Values from experiment

| composition | volume of the conventional unit cell [Å³], measured |
|---|---|
| ZrSe2 (octahedral coordination, P-3m1, Z = 1) | 76 |
| SnPbS3 (Pnma, Z = 4, diffraction) | 466 |
| EuCuAs (hexagonal Ni2In-type, P63/mmc, Z = 2, 20 K, powder neutron diffraction) | 128 |
| ScCo (Pm-3m, 2 atoms per cell, diffraction) | 31 |
| LiBeAs (ZrSiS type, P4/nmm, Z = 2, single crystal, X-ray diffraction) | 87 |
| LaCO3F (bastnäsite, P-62c, 36 atoms per cell, 723 K, powder X-ray diffraction) | 447 |
| Ni3Pb2S2 (shandite, R-3m, hexagonal axes, Z = 3) | 366 |
| K2ZnCr4H4O16 (P-1, 27 atoms per cell, diffraction) | 366 |
| VF2 (rutile, P42/mnm, Z = 2, X-ray diffraction) | 75 |
| ErOBr (P4/nmm, 6 atoms per cell) | 121 |
| MgB2 (hexagonal AlB2-type, P6/mmm, Z = 1, ceramic, X-ray diffraction) | 29 |
| LiHoS2 (α-NaFeO2 type, R-3m, hexagonal axes, Z = 3, X-ray diffraction) | 246 |
| FeAl2O4 (spinel, Fd-3m, 56 atoms per cell, after 850 C anneal, inversion 0.163) | 542 |
| Th8Al4H11 (P-42m, Z = 3, diffraction) | 1120 |
| H9C5N3O2 (P21/c, Z = 4, 296 K, diffraction) | 717 |
| NaZr2(PO4)3 (R-3c, hexagonal axes, Z = 6, ceramic, XRD Rietveld refinement) | 1530 |